According to GGA-PBEsol, AlAs4GaIn2 (P-42m) (remark: without LO-TO splitting) has an ω_max(Γ) of 335 cm⁻¹. According to PET-OMAD-S (machine-learned potential), half-Heusler NbRuSb (remark: without LO-TO splitting) has an ω_max(Γ) of 219 cm⁻¹. According to PET-OMAD-S (machine-learned potential), wurtzite BP (P63mc) (+1% biaxial strain in the (0001) plane) (remark: without LO-TO splitting) has an ω_max(Γ) of 769 cm⁻¹. In the lab, unstrained BP (zinc blende, F-43m) shows a highest zone-centre phonon of 794 cm⁻¹ (300 K, Raman scattering). According to GGA-PBE, calcium monoselenide (Fm-3m) (cell parameters taken from PbSe) (remark: without LO-TO splitting) has an ω_max(Γ) of 118 cm⁻¹. As measured, unstrained CaSe (Fm-3m) has a highest zone-centre phonon of 168 cm⁻¹ (single crystal, infrared reflection). At the r²SCAN level, tetragonal diplatinum silicide (sheared by +2.25% between the [100] and [001] axes) (remark: without LO-TO splitting) shows an ω_max(Γ) of 343 cm⁻¹. At the GGA-PBEsol level, HfN2Ta (P-6m2) (remark: without LO-TO splitting) shows an ω_max(Γ) of 659 cm⁻¹. At the GGA-PBEsol level, zinc monoxide (remark: without LO-TO splitting) shows an ω_max(Γ) of 535 cm⁻¹. In experiments on it, the highest zone-centre phonon is 552 cm⁻¹ (the silent B1 mode, at 10 K, by inelastic neutron scattering, on a single crystal). At the PET-MAD-S 1.6 (machine-learned potential) level, BiF6NaRb2 (P4/mmm) (cell parameters taken from Cs2NaBiF6) (remark: without LO-TO splitting) shows an ω_max(Γ) of 433 cm⁻¹.